## LaZn5 (P6/mmm, 6 atoms per cell, 296 K, diffraction)
Experimental results
unit cell volume: 110.1 Å³

## H5C3SO2F5 (P21/c, Z = 4, 290 K, diffraction)
Experimental results
unit cell volume: 680.9 Å³